At the DFT (r2SCAN) level, NiHf₄Ge₄ in C2/m shows an unscreened intraband plasma energy of 3.12 eV, a smallest principal value of unscreened ħω_p of 3.01 eV, a lowest bulk plasmon energy of 18.64 eV, a total solar absorptance of an opaque surface of 49 %, a T_lum (film thickness 10 nm) of 25 % and a width of the photon-energy range with hyperbolic dispersion of 0.00 eV.
According to DFT (LDA), Sn₄Ni₃ in C2/m has an a of 12.008 Å, a cell parameter along the b axis of 3.984 Å, a c of 5.141 Å and a β of 105.14 °. In the lab, Sn4Ni3 (C2/m) shows a = 12.214, b = 4.06, c = 5.219 Å (diffraction, on the paper's own axes).
According to DFT (r2SCAN), PdIrCa in Imma has a DOS at E_F with SOC of 0.52 per eV per atom.
At the r²SCAN+rVV10 level, La₃Sb₂Se in Fddd shows an electron occupation of the 5d subshell per lanthanum atom of 2.0, an electron occupation of the 4f subshell per lanthanum atom of 0.2, a barycentre of the filled part of the La 4f band referenced to the Fermi energy of -2.02 eV, an electron occupation of the 5s subshell per antimony atom of 1.5, a barycentre of the filled part of the Sb 5s band referenced to the Fermi energy of -9.15 eV and an electron occupation of the 5p subshell per antimony atom of 3.7.
At the DFT (r2SCAN) level, Al₁₀Ge₂O₁₉ in Cmc2₁ shows an elastic constant C44 of 72.0 GPa, an elastic constant C55 of 95.6 GPa and an elastic constant C66 of 67.7 GPa.
According to r²SCAN with HSE06 band edges, N on As's site in Ca3Ge2As4 in P21/c (site 4e at 0.03 0.69 0.22, in the growth that favours it most) has a formation energy E_f of the defect with charge 0 for a Fermi level at the top of the valence band of 1.57 eV, a formation energy E_f of the defect with charge -1 for a Fermi level at the top of the valence band of 3.04 eV and a formation energy E_f of the defect with charge -2 for a Fermi level at the top of the valence band of 3.97 eV.
According to r²SCAN with HSE06 band edges, the Mn_Sn defect in stannite-type SnHgCu₂S₄ (remark: further charges may be stable) has a N_unpaired (q = 0) of 3 and a N_unpaired (q = -2) of 5.
According to LAK, TiPd2In in Fm-3m has a formation energy from the elements of -0.5 eV atom⁻¹.
According to DFT (r2SCAN), DyLiSe₂ in R3̄m (remark: 4f levels left out) has a pressure coefficient of the band gap dE_g/dP of -95.0 meV/GPa, a calculated change in band gap per unit volumetric strain of 4.15 eV, a calculated hydrostatic deformation potential of the lowest direct gap (dE/d ln V) of 2.22 eV and a bulk modulus of 43.7 GPa.
At the DFT (r2SCAN) level, Ir₆Ba₃CsO₁₉ in R3 shows a magnetic moment of 0.0 Bohr magnetons per atom.
According to r²SCAN and r²SCAN+rVV10, Al₂TeSe₂ in I4₁md has an ε(0) of 8.
According to DFT (r2SCAN), Rh₂MnCa₂ in C2/c has a ħω_p of 2.48 eV, a √⟨v_F²⟩ of 3.40 ×10⁵ m/s, a ρ_0 × λ of 30.4 ×10⁻¹⁶ Ω m², a minimum plasma energy ħω_p of 1.43 eV, a largest principal plasma frequency of 2.92 eV and a resistivity × MFP along the best axis of 23.5 ×10⁻¹⁶ Ω m².